Formula; Space group; Functional; Remark; Volume per atom [Å³ per atom]; measured
TiZrCN; No. 160; r2SCAN+SOC; -; 11.2; -
C10H22MgN4O16P4; No. 2; r2SCAN+rVV10; -; 9.0; volume 9.42 Å³/atom (294 K, diffraction)
W4Se5S3; Cm; rev-vdW-DF2; -; 19.7; -
SrCd3Ga2; P6/mmm; PET-OMat-S (machine-learned potential); doubtful: it relaxed to a cell whose proportions differ from the given one's by over 8%; 25.0; -
RbNaCd3S4; No. 8; r2SCAN+rVV10; -; 26.3; -
MgLu2O4; No. 227; DFT-PBEsol; -; 13.4; -
Tl3Bi2NpTe6; No. 12; r2SCAN+rVV10; -; 35.2; -
V2MoSn; Ama2; DFT-PBEsol; -; 15.2; -